Experimental results

formula & method & volume of the conventional unit cell [Å³] \\
\hline
V (cubic, Im-3m, 2 atoms per cell) & experiment & 27.54 \\
CsNiF3 (9R, R-3m, hexagonal axes, 45 atoms per cell, X-ray diffraction) & experiment & 731.1 \\
U4Te3O4 (I4/mmm, Z = 2, single crystal, single-crystal X-ray diffraction) & experiment & 442.8 \\
Ru6Th2C5 (P4/mbm, 26 atoms per cell) & experiment & 347.6 \\
SrTaO2N (alloy, I4/mcm, Z = 4) & experiment & 262 \\
H5C5INCl (P-1, 26 atoms per cell, 295 K, diffraction) & experiment & 374.9 \\
DyMn2 (C15, Fd-3m, 24 atoms per cell, X-ray diffraction) & experiment & 436.8 \\
ThCrB4 (Pbam, 24 atoms per cell, X-ray diffraction) & experiment & 258.3 \\